{"compound": "Cr2 K1 O8 Sc1", "space_group": "C2/m, no. 12", "method": "r2SCAN", "net spin moment [μ_B/atom]": 0.00}
{"compound": "NiAs-type VS", "space_group": "P63/mmc", "method": "PBE", "bulk elastic modulus [GPa]": 165}
{"compound": "Al2 Cu1 Ni1", "space_group": "Fm-3m, no. 225", "method": "r2SCAN", "net spin moment [μ_B/atom]": 0.00}
{"compound": "cubic TaC", "system": "under biaxial strain of -0.8% in the (001) plane", "method": "r2SCAN", "minimum optical phonon frequency ω_min at the Γ point (imaginary modes negative) [cm^-1]": 525.2, "phonon-limited basal-plane resistivity at 300 K [μΩ-cm]": 17.13, "300 K lattice-scattering resistivity along c [μΩ-cm]": 21.20, "total EPC strength λ": 0.938, "electron mean free path at 300 K [nm]": 3.910, "lab value": "unstrained TaC (Fm-3m): resistivity 25 μΩ cm (298 K), electron–phonon coupling constant 0.62; unstrained TaC (NaCl type, Fm-3m): resistivity 30 μΩ cm"}
{"compound": "C1 Cd1 Ti3", "space_group": "Pm-3m, no. 221", "method": "PBE", "E_f [eV/atom]": -0.48}
{"compound": "F2 H1 Li1", "space_group": "R-3m, no. 166", "method": "HSE06", "calculated band gap Eg [eV]": 10.68}
{"compound": "Ca1 La1 O6 V2", "space_group": "Imm2, no. 44", "method": "r2SCAN", "calculated density [g/cm³]": 5.53, "ΔE vs. competing phases [meV per atom]": 9, "E_coh [eV/atom]": 6.40, "DOS at EF [per eV per atom]": 0.25}
{"compound": "Al1 Cs1 In4 Te8", "space_group": "C2/m, no. 12", "method": "r2SCAN+rVV10", "E_f [eV/atom]": -0.55}
{"compound": "Cu1 F4 Rb1", "space_group": "Pmmn, no. 59", "method": "r2SCAN", "calculated density [g/cm³]": 4.34, "ΔE vs. competing phases [meV per atom]": -21, "E_coh [eV/atom]": 3.56}
{"compound": "rhombohedral Al4C3", "space_group": "R-3m, no. 166", "system": "at 8 GPa", "method": "LDA", "mean atomic volume [A^3/atom]": 10.6, "lab value": "Al4C3 (R-3m) at ambient pressure: volume 11.42 Å³/atom (diffraction)"}
{"compound": "Nb1 Se2", "space_group": "P6_3/mmc, no. 194", "system": "two-dimensional crystal, 1-layer slab", "method": "PBE+D3(BJ)", "cleaving energy [J m⁻²]": 0.64}
{"compound": "K1 Na1 S1", "space_group": "Pnma, no. 62", "method": "r2SCAN+rVV10", "calculated density [g/cm³]": 2.13, "ΔE vs. competing phases [meV per atom]": -39, "E_coh [eV/atom]": 3.02}
{"compound": "Te1 Zn1", "system": "under biaxial strain of -0.5% in the (111) plane", "method": "RPBE", "E_strained − E_unstrained [meV per atom]": 0.420, "⟨σ∥⟩ (tension positive) [GPa]": -0.427}
{"compound": "Li5Sb4", "space_group": "Immm", "method": "r2SCAN+rVV10, from the optical spectrum", "plasma frequency ωp of the free electrons [eV]": 6.40}
{"compound": "rock-salt ScS", "space_group": "Fm-3m", "system": "at 2 GPa", "method": "MACE-MPA-0 (machine-learned potential)", "remark": "without LO-TO splitting", "maximum zone-center phonon frequency (no LO-TO splitting) [cm^-1]": 298}
{"compound": "Ce1 S2 Sc1", "space_group": "Fd-3m, no. 227", "method": "PBE", "modulus of rigidity [GPa]": 44, "Young's modulus [GPa]": 114}
{"compound": "Cs2 Te3", "space_group": "Cmc2_1, no. 36", "method": "r2SCAN", "clamped-ion permittivity ε∞ computed with the r2SCAN functional": 6.45}
{"compound": "CdCl2-type CdBr2", "method": "PET-MAD-S 1.6+D3(BJ) (machine-learned potential)", "E_f [eV/atom]": -1.24, "lab value": "formation enthalpy -314 kJ/mol, or -1.08 eV/atom (298 K)"}
{"compound": "ordered Hf0.5Zr0.5O2", "space_group": "P-1, no. 2", "method": "r2SCAN", "mean atomic volume [A^3/atom]": 11.7}
{"compound": "Ge1 Mo1 W1", "space_group": "R3m, no. 160", "method": "PET-OMat-S (machine-learned potential)", "remark": "without LO-TO splitting", "maximum zone-center phonon frequency (no LO-TO splitting) [cm^-1]": 250}
{"compound": "Cr1 O5 Si2", "space_group": "Pmma, no. 51", "method": "r2SCAN+U", "calculated lowest direct bandgap [eV]": 3.57}
{"compound": "Al1 Au1 In3 Pt1", "space_group": "P4/nmm, no. 129", "method": "r2SCAN", "calculated density [g/cm³]": 9.87, "ΔE vs. competing phases [meV per atom]": 31, "E_coh [eV/atom]": 3.85, "DOS at EF [per eV per atom]": 0.34}
{"compound": "AgAl3", "space_group": "I4/mmm", "method": "PET-OMAD-S (machine-learned potential)", "E_f [eV/atom]": 0.03}
{"compound": "Be1 O3 Sn1", "space_group": "R-3c, no. 167", "method": "r2SCAN", "conduction-band effective mass [m_e]": 0.39}